Computed values

1. Ni₄Al, film with its surfaces parallel to the (001) planes, ≈7 Å thick, Al → Ga substitution at the outermost Al sites: PBEsol+DMFT electronic specific heat coefficient 37.590 mJ/(mol K²)
2. HfNbO₄ (space group No. 119), at 12 GPa: PBEsol+DMFT electronic specific heat coefficient 24.780 mJ/(mol K²)
3. PdTe₂ (space group No. 164), [0001] axis strained uniaxially by -1.5%: PBEsol+DMFT electronic specific heat coefficient 3.462 mJ/(mol K²) [observed: PdTe2 (P-3m1): Sommerfeld coefficient = 6 mJ/(mol K²) (from 0.4 to 3 K, from the normal state's heat capacity, on a single crystal)]
4. NbW₇ (space group No. 123): PBEsol+DMFT electronic specific heat coefficient 7.264 mJ/(mol K²)